First-principles data

Compound & Space group & System & Method & Remark & Result & lab value \\
\hline
K2NaHoCl6 & P21/c & - & r2SCAN+rVV10 shifted to the HSE06 gap & - & RI (long-wavelength limit) 1.65; ε_inf 2.71; RI at 589 nm 1.67; Δn (long-wavelength limit) 0.003; birefringence at 589 nm 0.003; Abbe number 46 & - \\
BeMg3Po4 & P-43m, No. 215 & - & GGA-PBEsol & - & polycrystalline longitudinal elastic wave velocity vl 3.011 km/s; aggregate shear-wave velocity VS 1.480 km/s; Debye temperature from elastic constants 153.9 K & - \\
C4H12O14P2Zn & P-1, No. 2 & - & r2SCAN+rVV10 & - & effective hole mass 3° away from the [110] direction 2.5 m₀; effective hole mass 2° away from the [1−10] direction 4.5 m₀ & - \\
PdKCsH2 & I4mm, No. 107 & - & TPSS & doubtful: it includes the strain energy of another functional's geometry & E_form -0.16 eV atom⁻¹ & - \\
GaN & - & germanium–vacancy pair moving on the gallium sublattice, charge state -2 & HSE06 & - & migration barrier in the (0 0 1) plane 2.71 eV; highest saddle-point energy for solute jumps 2.71 eV & - \\
TiMnCoSn & F-43m & - & GGA-PBEsol & - & bulk modulus B 198 GPa & - \\
RbF & Cmcm, No. 63 & - & r2SCAN+rVV10 & - & volume 20.2 Å³/atom & RbF (Fm-3m): volume = 22.43 Å³/atom (diffraction) \\
ordered Ge0.4375Si0.5625 & Pm, No. 6 & - & r²SCAN & without LO-TO splitting & ω_max(Γ) 491 1/cm & - \\